Simulation summary

According to r2SCAN meta-GGA, potassium sodium niobate (KNaNb₂O₆) (Imm2) has a mean atomic volume of 12.7 A^3/atom.
At the DFT (PBE) level, magnesium selenide (MgSe) (Cmc2₁) shows a mean atomic volume of 26.9 A^3/atom.
According to r2SCAN meta-GGA, HoZnCH (P4/nmm) has a mean atomic volume of 11.6 A^3/atom.
According to DFT (PBE), galena (lead sulfide) (biaxially strained by +1% in the (001) plane) has a mean atomic volume of 27.5 A^3/atom. When unstrained PbS (Fm-3m) is measured, the volume is 25.98 Å³/atom (200 K, diffraction).